DFT results

TaHfCN (P4/mmm) by PET-OMat-S (machine-learned potential) → volume 11.5 Å^3/atom
calcite (CaCO3) by PBEsol → volume 12.2 Å^3/atom; vs experimental value: volume 12.24 Å³/atom (diffraction)